Simulation summary

Calculations on GaAl3As4 (#215) with PET-OMAD-S (machine-learned potential) yield an atomic volume of 23 Å^3/atom.
Calculations on MoPbF5 (#38) with r2SCAN yield an atomic volume of 19 Å^3/atom.
With LDA, we obtain for CuTi (#51) an atomic volume of 13 Å^3/atom. In the lab, CuTi (P4/mmm) shows a volume of 14.08 Å³/atom (diffraction).
With PBEsol, we obtain for Ga2Pd2Ba (#139) an atomic volume of 21 Å^3/atom.
Calculations on 2H-gallium monoarsenide with PET-OMat-S (machine-learned potential) yield an atomic volume of 24 Å^3/atom. When GaAs (F-43m) is measured, the volume is 22.59 Å³/atom (diffraction).
Calculations on Mn3CsO6 (#8) with r2SCAN yield an atomic volume of 16 Å^3/atom.
Calculations on NaH (Fm-3m) with LDA yield an atomic volume of 13 Å^3/atom. When NaH (Fm-3m) is measured, the volume is 14.53 Å³/atom (diffraction).
With r2SCAN, we obtain for AlLi2NaH6 (#146) an atomic volume of 9 Å^3/atom.
Calculations on NiFe3 (#127) with r2SCAN yield an atomic volume of 12 Å^3/atom.
With PBEsol, we obtain for AlScN2 (#156) an atomic volume of 12 Å^3/atom.
Calculations on 3C-carborundum (+0.5% (001) biaxial strain) with Tersoff (force field) yield an atomic volume of 10 Å^3/atom. In experiments on unstrained SiC (F-43m), the volume is 10.35 Å³/atom (diffraction).
With r2SCAN, we obtain for BaCuGa3 (I4mm) an atomic volume of 21 Å^3/atom.
Calculations on Al2Lu2SrO7 (#139) with r2SCANh yield an atomic volume of 11 Å^3/atom.
Calculations on NaAlO2 (Pna21) with PBEsol yield an atomic volume of 12 Å^3/atom.
With Stillinger-Weber (force field), we obtain for cubic zinc(II) sulfide (-1% (001) biaxial strain) an atomic volume of 20 Å^3/atom. In the lab, unstrained ZnS (F-43m) shows a volume of 19.84 Å³/atom (diffraction).
With PBEsol, we obtain for ScZrZn2 (Fm-3m) an atomic volume of 18 Å^3/atom.
With r2SCAN, we obtain for Fe2Zr3Ge3 (#63) an atomic volume of 17 Å^3/atom.
Calculations on ZnSnS2 (Pbca) with r2SCAN yield an atomic volume of 25 Å^3/atom.
Calculations on K11LiMn4O16 (I-42m) with r2SCAN+U yield an atomic volume of 17 Å^3/atom. As measured, it has a volume of 16.95 Å³/atom (diffraction).
Calculations on InNbTi2 (#123) with r2SCAN yield an atomic volume of 18 Å^3/atom.
With PBEsol, we obtain for alpha-dilithium oxide an atomic volume of 8 Å^3/atom. Measurements on Li2O (Fm-3m) find a volume of 8.19 Å³/atom (diffraction).
Calculations on CaCAs2 (#166) with PBEsol yield an atomic volume of 29 Å^3/atom.
With PBEsol, we obtain for Ca3GeP (#221) an atomic volume of 30 Å^3/atom.
With r2SCAN, we obtain for RuNiP4 (#4) an atomic volume of 14 Å^3/atom.
With r2SCAN+rVV10, we obtain for B2 caesium iodide an atomic volume of 47 Å^3/atom. Experiment gives it a volume of 47.62 Å³/atom (diffraction).
With PET-OMAD-S (machine-learned potential), we obtain for LaAgSb2 (P4/nmm) an atomic volume of 25 Å^3/atom.
With r2SCAN, we obtain for La2OSe2 (P-3m1) an atomic volume of 28 Å^3/atom.
Calculations on VRb3O8 (#121) with LDA yield an atomic volume of 15 Å^3/atom.
Calculations on BN (Fmm2) with LDA yield an atomic volume of 9 Å^3/atom. In experiments on BN (F-43m), the volume is 5.91 Å³/atom (diffraction).
With r2SCAN, we obtain for Ni17Ca2 (#166) an atomic volume of 12 Å^3/atom.
With PBE, we obtain for Mg2Yb2Gd (#139) an atomic volume of 30 Å^3/atom.
Calculations on Cu6P (P4/mmm) with r2SCAN yield an atomic volume of 12 Å^3/atom.